Computed values

Q: What does GGA-PBE give for chalcopyrite cadmium tin arsenide?
A: The volume is 29 Å³ per atom.

Q: What does r²SCAN give for Zn2NaBO4 (Pmn21, orthorhombic)?
A: The volume is 10 Å³ per atom.

Task: estimate the r2SCAN+rVV10 result for K2ZnS2 (Ibam).
Answer: density 2.69 g/cm³, energy above competing phases -46 meV/atom and cohesive energy 3.21 eV/atom

Q: What does rigid-ion Morse (force field) give for ordered Ba0.5Sr0.5ZrO3 (P4/mmm, tetragonal)?
A: The volume is 15 Å³ per atom.

Q: What does r2SCAN+rVV10 give for CaTl2O2 (R-3m, rhombohedral)?
A: The net moment is 0.0 μB per atom.

Q: What does DFT-LDA give for ZrNbN2 (P-6m2)?
A: The energy of formation is -1.8 eV per atom.

Q: What does r²SCAN give for barium fluoride (BaF2) (P4/nmm, tetragonal)?
A: The net moment is 0.0 μB per atom.

Q: What does PBE0 give for cristobalite-type boron phosphate?
A: The net moment is 0.0 μB per atom.

Q: What does DD-r2SCANH with spin-orbit coupling give for spinel MgSc2Se4 (Fd-3m)?
A: The excess of the least direct gap over the band gap by DD-r2SCANH is 0.00 eV.

Task: estimate the r2SCAN+rVV10 result for SnBeNaF7 (P21/c, monoclinic).
Answer: net moment 0.0 μB per atom

Q: What does r²SCAN give for CuLiF4 (I4/mcm, tetragonal)?
A: The net moment is 0.0 μB per atom.

Task: estimate the r²SCAN result for TiRu3B (Pm-3m).
Answer: density 9.18 g/cm³, energy above competing phases 176 meV/atom, cohesive energy 6.29 eV/atom and states at Fermi level 0.41 per eV per atom

Task: estimate the GGA-PBEsol result for InSc2N3 (I4/mmm, tetragonal).
Answer: volume 12 Å³ per atom

Task: estimate the PBEsol+DMFT at 600 K result for Fe2Pr2O3Se2 (I4/mmm, tetragonal) (double counting: following, kelvin: 600) (remark: 4f levels left out).
Answer: magnetic ions' share of the states at the poorer edge of that gap 50 %

Q: What does r2SCAN+U+rVV10 give for TlNiCl3 (Pnma)?
A: The largest atomic moment is 1.68 μB, the magnetisation is 0.00 T and the lead of parallel spins over the best other order is -1 meV per magnetic atom.

Task: estimate the HSE06@PBE result for a two-dimensional (2D) nanosheet of indium monosulfide (InS) (C2/m, monoclinic) (1-layer).
Answer: surface electron affinity 3.5 eV

Q: What does r2SCAN+U+rVV10 give for WTcCl6 (C2)?
A: The energy of formation is -1.0 eV per atom.

When BaS (Fm-3m) is measured, the band gap is 3.8 eV (rock salt).
Task: estimate the GW (G0W0 from PBE) result for B1 barium sulfide.
Answer: calculated band gap 3.3 eV

Task: estimate the PET-OMAD-S+D3(BJ) (machine-learned potential) result for wurtzite germanium carbide (P63mc, hexagonal) (P = 1.5 GPa).
Answer: mean lattice thermal conductivity at 300 K 267.0 W/(m K), lattice thermal conductivity across the c axis at 300 K 274.0 W/(m K), lattice thermal conductivity along the c axis at 300 K 252.9 W/(m K) and mean lattice thermal conductivity at 300 K with a single isotope of each element 937.3 W/(m K)

Task: estimate the r2SCAN+rVV10, against HSE06's band edges result for a S monovacancy (VS) in hafnium oxysulfide (HfOS) (P213, cubic).
Answer: defect's donor level, below the conduction-band bottom 1.39 eV, defect's acceptor level, above the valence-band top 3.99 eV and defect's deepest level, from the nearer band edge 1.83 eV

In the lab, PbTiO3 (P4mm) at ambient pressure shows a thermal conductivity of 5.03 W/(m K) (300 K) and a thermal conductivity of 2 W/(m K) (single crystal).
Q: What does GGA-PBEsol give for tetragonal PbTiO3 (P4mm) (at 5 GPa)?
A: The lowest optical phonon at the zone centre (negative if imaginary) is 63.16 cm⁻¹, the mean lattice thermal conductivity at 300 K is 4.427 W/(m K), the lattice thermal conductivity across the c axis at 300 K is 5.124 W/(m K), the lattice thermal conductivity along the c axis at 300 K is 3.032 W/(m K) and the mean lattice thermal conductivity at 300 K with a single isotope of each element is 4.439 W/(m K).

Task: estimate the r²SCAN result for VMnF4 (Cmmm, orthorhombic).
Answer: energy of formation -3.0 eV per atom

Q: What does r²SCAN give for 1H-AlCaSi (P-6m2, hexagonal)?
A: The density is 2.37 g/cm³, the energy above competing phases is -4 meV/atom and the states at Fermi level is 0.32 per eV per atom.

Q: What does r2SCAN+rVV10 give for WTlSe2Cl (Pca21, orthorhombic)?
A: The density is 7.94 g/cm³ and the cohesive energy is 4.32 eV/atom.